Ionization energy
- V: 6.75 eV
- Fr: 4.07 eV
- Pu: 6.03 eV
- Ho: 6.02 eV
- Ga: 6.00 eV
- Tm: 6.18 eV
- Am: 5.97 eV
- Rb: 4.18 eV
- Zr: 6.63 eV
- N: 14.53 eV